Formula; Space group; Theory; Atomic volume [Å³/atom]; measured
CS14; R-3m; MACE-MPA-0+D3(BJ) (machine-learned potential); 26; volume 25.30 Å³/atom (diffraction)